First-principles data

Ca2CdAs2 in Cmc21 | r²SCAN+rVV10 | energy above the convex hull 0.0 meV/atom | crystal binding energy relative to isolated atoms 3.50 eV/atom | crystal density 4.54 g/cm^3
La3RuPt2Sn3 in P-62m | r2SCAN meta-GGA | electric field gradient V_zz at La -6.50 ×10²¹ V/m² | EFG asymmetry parameter η at the La site 0.96 | magnitude of the La quadrupole coupling constant 32.4 MHz | La NQR frequency ν_NQR (highest line) 6.24 MHz | EFG asymmetry parameter η at the Ru site 0.00
monoclinic O10 Y6 in C2/m | r2SCAN meta-GGA | volume 13.4 Å³/atom
monoclinic SrP2O6 (strontium metaphosphate) in P21/c, p-type conduction | r²SCAN+SOC (remark: The holes are so heavy that they may hop rather than move in bands, which the calculation assumes) | S (900 K, doping 1e+18 cm⁻³) 833 uV/K | S (900 K, doping 1e+19 cm⁻³) 634 uV/K | S (900 K, doping 1e+20 cm⁻³) 436 uV/K | S (900 K, doping 1e+21 cm⁻³) 237 uV/K
SrPtGe in P213 | HSE06+SOC | S (undoped, 300 K) 6 uV/K | S (undoped, 600 K) 13 uV/K | S (undoped, 900 K) 20 uV/K
Mg (0001) contact to monolayer WSSe (S side down) | r²SCAN+rVV10 | unrelaxed W_sep 0.535 J/m² | interlayer distance 2.69 angstrom | WF of the contact 3.89 eV | vacuum level shift on adding the 2D layer -0.145 eV
monoclinic Bi1 Cs1 S4 Si1 in P21/c | r²SCAN+rVV10 | rms vibrational amplitude of Cs in the a direction at 298 K 0.134 angstrom | rms displacement of Cs along the b axis at 298 K 0.158 angstrom | root-mean-square displacement of cesium along the c axis at 298 K 0.211 angstrom | rms vibrational amplitude of Bi in the a direction at 298 K 0.129 angstrom | rms displacement of Bi along the b axis at 298 K 0.127 angstrom | root-mean-square displacement of bismuth along the c axis at 298 K 0.110 angstrom
tetragonal Au8 Ni1 in I4/mmm | EAM (force field) | K_0 168 GPa
tetragonal Au2 Nd1 Si2 in I4/mmm | r2SCAN meta-GGA | K_0 123 GPa
orthorhombic S2 Sc2 Se1 in Immm | SCAN+rVV10 | electron band mass 0.47 m_0
Sc2SSe2 in R-3m | r2SCAN meta-GGA | hole conductivity effective mass (directional harmonic mean) 0.721 m_0
orthorhombic Au1 Cl3 Rb4 in Cmmm, on the lattice of Rb4AuBr3 | DFT (PBEsol) | min. optical phonon freq. at Γ (imag. as negative) 32.67 cm⁻¹ | orientationally averaged electronic relative permittivity ε_r,∞ 2.578 | long-wavelength index of refraction (isotropic average) 1.605
rhombohedral ordered Sc2Mg0.5Zn0.5Rh in R-3m | r2SCAN meta-GGA | electric field gradient V_zz at Zn 0.77 ×10²¹ V/m² | EFG asymmetry parameter η at the Zn site 0.00 | magnitude of the Zn quadrupole coupling constant 2.27 MHz | Zn NQR frequency ν_NQR (highest line) 0.680 MHz
La3MnAl3Sn2 in P-62m | r²SCAN+SOC | magnetic anisotropy constant K 0.14 MJ/m³
monoclinic B2 Ba1 Mg1 O5 in P21/c, at 300 K | r2SCAN meta-GGA | phonon thermal conductivity in the a direction inside one 100 nm grain 1.1 W/(m K) | phonon thermal conductivity in the b direction inside one 100 nm grain 1.9 W/(m K) | κ_L along c in a single 100 nm grain 1.4 W/(m K)
PdNiSb in F-43m | r2SCAN meta-GGA | intrinsic resistivity at 300 K 10.0 μΩ cm
trigonal Ba3 Bi6 In2 Sn1 in P-3m1 | r²SCAN+rVV10 | computed E_g (with SOC) 0.00 eV
MoNi4Pd in F-43m | r²SCAN+SOC | spin magnetization 0.19 T
triclinic H2 O12 S3 Th1 in P-1 | r2SCAN meta-GGA | shear modulus 23.5 GPa | E 60.0 GPa | Poisson coefficient 0.28 | crystal density 3.82 g/cm^3 | bulk modulus B 40.4 GPa | A^U 1.2
trigonal F6 In1 Na1 Sn1 in P312 | DFT-LDA | volume 16.4 Å³/atom
HfPd8Al2 in Immm | r2SCAN meta-GGA | L* 78 | a* 4 | yellowness (b*) -1 | chroma in the CIE L*a*b* colour space 4
LuBiO4 in P2/c | r2SCAN meta-GGA | elastic stiffness constant C46 -3.8 GPa
monoclinic Co4 Ga1 Y4 in C2/m | r2SCAN meta-GGA | elastic stiffness constant C44 25.3 GPa | elastic stiffness constant C55 29.4 GPa | elastic stiffness constant C66 33.6 GPa | elastic stiffness constant C15 3.7 GPa | elastic stiffness constant C25 -5.5 GPa | elastic stiffness constant C35 -1.5 GPa
monoclinic Ge1 Sr1 Te3 in P21/c | r²SCAN+rVV10 | electron DOS mass m_de 0.51 m_0 | N_C (300 K) 9.2e+18 cm^-3 | energy distance from the lowest conduction band to the next 0.27 eV | hole eff. mass 0.69 m_0 | hole DOS mass m_dh 1.6 m_0 | effective density of states for holes at T = 300 K 4.9e+19 cm^-3
double perovskite Cs2NaFeCl6 in Fm-3m, at 300 K | r²SCAN+U+rVV10 | median phonon mean free path for heat conduction 11 nm | median v_g of heat-carrying phonons 1.8 km/s | median phonon lifetime (heat-carrying modes) 5.9 ps
monoclinic CsCOF3 (cesium trifluoromethoxide) in P21/c, electron carriers | HSE06+SOC | maximum PF/τ at 300 K 3.1 ×10¹⁰ W/(m K² s) | maximum PF/τ at 600 K 8.5 ×10¹⁰ W/(m K² s) | maximum PF/τ at 900 K 16 ×10¹⁰ W/(m K² s)
VW6Tl in P4/nmm | r2SCAN meta-GGA | ΔE_f 0.10 eV/atom
ScPd in Pm-3m | DFT (PBEsol) | ΔE_f -0.90 eV/atom; vs measured: formation enthalpy = -179 kJ/mol
monoclinic Ca1 O3 Rh1 in P21/m | r2SCAN meta-GGA | K_0 158 GPa
NbNi2Pt6 in C2/m | r2SCAN meta-GGA | density of states at the Fermi energy including spin-orbit interaction 0.76 per eV per atom | binding energy per atom relative to free atoms (SOC included) 5.49 eV/atom
Rb2ReCl4F2 in C2/m | r²SCAN+rVV10 | volume 23.5 Å³/atom
BaAl2Se2Te2 in Cccm | PET-OMAD-S (machine-learned potential) | G_H 13.10 GPa | VRH-averaged elastic modulus E 33.34 GPa | Hill-averaged Poisson ratio 0.272 | speed of sound (longitudinal, polycrystalline) 3.030 km/s | transverse wave speed c_T in a polycrystalline solid 1.696 km/s | Debye temperature Θ_D from the average sound velocity 178.0 K